* Co1 F6 Pt1 (#163): PBEsol largest spin moment on one atom 2.547 μB
* chromium thiophosphate (#12): PBEsol+U+SOC largest spin moment on one atom 3.218 μB, largest orbital moment on one atom, in size 0.022 μB [measured: ordered moment 2.8 μB (for Cr, give or take 0.1, at 3 K, by neutron diffraction, on a powder)]
* Al1 O3 V1(100) (#11), 4.9 Å thick: vdW-DF2 (remark: not the ground state) largest spin moment on one atom 1.748 μB